DFT results

formula & symmetry & case & method & mean atomic volume [Å³ per atom] & lab value \\
\hline
NaInSe2 & I4/mcm & - & PBEsol & 24.7 & NaInSe2 (R-3m): volume 23.79 Å³/atom (diffraction) \\
Sr2ZnN2 & I4/mmm & at 5 GPa & PET-OMat-S (machine-learned potential) & 18.2 & Sr2ZnN2 (I4/mmm) at ambient pressure: volume 19.24 Å³/atom (diffraction) \\
LiSnBr$_{3}$ & P6$_{3}$ & - & r²SCAN+rVV10 & 28.8 & - \\
Aurivillius-phase La$_{2}$Bi$_{2}$Ti$_{3}$O$_{12}$ & - & - & r2SCAN & 12.7 & - \\